| Formula | Space group | Case | Functional | Atomic volume [Å3/atom] | measured |
|---|---|---|---|---|---|
| NbMoS2Se2 | R3m | at 3 GPa | r2SCAN+rVV10 | 18.9 | - |
| Tl₃Se₂S | Immm, No. 71 | - | r2SCAN+rVV10 | 25.8 | - |
| rubidium uranium neptunium telluride Rb₂UNp₂Te₆ | C2/m, No. 12 | - | r2SCAN+rVV10 | 41.0 | - |
| strontium iron oxide Sr₂Fe₂O₅ | Ima2, No. 46 | - | r2SCAN+U | 13.6 | volume = 13.57 Å³/atom (diffraction) |